Formula, Space group, Case, measured, Theory, Result
BiRuO3, "R3c, no. 161", under biaxial strain of +3% in the (0001) plane, -, DFT (PBEsol), N(E) within ~0.2 eV of EF 0.647 states/eV per atom; total energy per atom referenced to zero strain 23.43 meV atom⁻¹; mean in-plane stress σ∥ (positive = tensile) 10.57 GPa
HfSTe, -, "2D sheet, 2L, θ = 180°, Te atop Te", -, DFT (PBE), N(E) within ~0.2 eV of EF 0.227 states/eV per atom
NbAl, "I41/amd, no. 141", -, -, r2SCAN meta-GGA, N(E) within ~0.2 eV of EF 0.503 states/eV per atom; mean Fermi velocity ⟨vF⟩ 4.782 10⁵ m/s
LuCdGe, "P63/mmc, no. 194", using the LuAuGe cell parameters, -, DFT (PBE), N(E) within ~0.2 eV of EF 0.400 states/eV per atom
rock-salt HfC, Fm-3m, -, -, r2SCAN meta-GGA, N(E) within ~0.2 eV of EF 0.121 states/eV per atom; isotropically averaged Drude plasma energy 3.675 eV; ρ0λ averaged over transport directions 27.95 10⁻¹⁶ Ω m²
WMo3C4, "Imm2, no. 44", -, -, optB88-vdW, N(E) within ~0.2 eV of EF 0.196 states/eV per atom
Cu3Au-type Pt3Sn, -, at 3 gigapascals, -, SCAN, N(E) within ~0.2 eV of EF 0.291 states/eV per atom; mean Fermi velocity ⟨vF⟩ 3.420 10⁵ m/s
TaHfCN, "P4/mmm, no. 123", -, -, DFT (PBEsol), "N(E) within ~0.2 eV of EF 0.313 states/eV per atom; mean Fermi velocity ⟨vF⟩ 9.101 10⁵ m/s; isotropically averaged Drude plasma energy 7.996 eV; ħω_p,ab 7.945 eV; free-carrier plasma energy in the c direction 8.098 eV; ρ0λ averaged over transport directions 7.302 10⁻¹⁶ Ω m²"
aluminum, "Fm-3m, no. 225", at 15 gigapascals, "Al (Fm-3m) at ambient pressure: plasma energy = 15 eV, product of resistivity and mean free path = 7.6 10⁻¹⁶ Ω m² (single crystal, by Fuchs' model, residual resistivity against thickness)", DFT (PBEsol), N(E) within ~0.2 eV of EF 0.346 states/eV per atom; mean Fermi velocity ⟨vF⟩ 14.67 10⁵ m/s; isotropically averaged Drude plasma energy 12.38 eV; ρ0λ averaged over transport directions 5.144 10⁻¹⁶ Ω m²
fcc niobium dihydride, -, -, -, DFT (PBEsol), N(E) within ~0.2 eV of EF 0.321 states/eV per atom; mean Fermi velocity ⟨vF⟩ 5.572 10⁵ m/s; isotropically averaged Drude plasma energy 6.005 eV; ρ0λ averaged over transport directions 8.122 10⁻¹⁶ Ω m²
NbTaC2, "P4/nmm, no. 129", using the HfTaC2 cell parameters, -, r2SCAN meta-GGA, N(E) within ~0.2 eV of EF 0.355 states/eV per atom
AgCd, Pm-3m, at 3 GPa, -, WC, N(E) within ~0.2 eV of EF 0.245 states/eV per atom; mean Fermi velocity ⟨vF⟩ 14.70 10⁵ m/s